DFT results

## Ca3Al2O6 (space group I4/mmm)
an estimate of Ce³⁺'s light (r²SCAN+U ΔSCF and a learned potential's force constants) results
estimated Stokes shift of Ce³⁺: 0.25 eV